At the r2SCAN+rVV10 level, RbS4Se (P-1) shows an effective mass of electrons of 1.20 m0.
According to PBE0-1/3, Ag2PbS4Zn (I-4) has a calculated Eg of 2.1 eV.
According to r2SCAN, Au4La3Si4 (Immm) has a number of 3p electrons per silicon atom in filled states of 3.0 and a band center ε_3p − EF of occupied Si states of -2.90 eV.
At the optB86b-vdW level, NaCl-type SnTe shows a density ρ of 6.37 g/cc and an electronic density of states at the Fermi level N(EF) of 0.003 per eV per atom. In experiments on it, the density is 6.445 g/cm³ (β, cubic).
At the HSE06 level, InS2Zn (P-3m1) shows a calculated Eg of 1.5 eV.
At the r2SCAN level, the AuRuTi2(110) surface (P4/mmm) (8.6 Å thin film) shows a mean nearest-neighbour distance of 2.608 Å, a slab thickness between the outermost nuclei of 6.520 Å and a minimum atomic pair distance r_min of 2.499 Å.
At the r2SCAN+rVV10 level, Ga2SrTe4 (Cccm) shows a calculated Eg (direct) of 0.80 eV. When Ga2SrTe4 (I4/mcm) is measured, the band gap is 0.93 eV (powder, 295 K, diffuse reflectance).
According to r2SCAN+rVV10, Ba6ZrS8 (Fm-3m) has an energy above the convex hull of 46 meV per atom, an atomization energy per atom of 5.24 eV/atom and a density ρ of 3.97 g/cc.
At the r2SCAN level, Al2CuMn (P4/mmm) shows a shear modulus of elasticity of 66.4 GPa, a Poisson coefficient of 0.26, a density ρ of 5.39 g/cc, a bulk modulus under hydrostatic loading of 116 GPa and a universal anisotropy factor AU of 2.1.
According to PET-OMat-S (machine-learned potential), CuNiSn2 (P2_1/m) has a lowest q = 0 optical phonon frequency ν_opt (minus sign if imaginary) of 56.79 cm-1.
According to r2SCAN, Al2CCo2La2 (C2/m) has a fractional change in magnetic moment per fractional change in volume of 3.26 and a bulk modulus under hydrostatic loading of 63.6 GPa.
At the r2SCAN+rVV10 with HSE06 band edges level, Im-3m W(110) on C2/m Ca3V2O8(11-2) (remark: this method failed a lab check: a barrier's change between two metals on one substrate) shows an n-type barrier height of 0.796 eV and a p-type barrier height of 4.21 eV.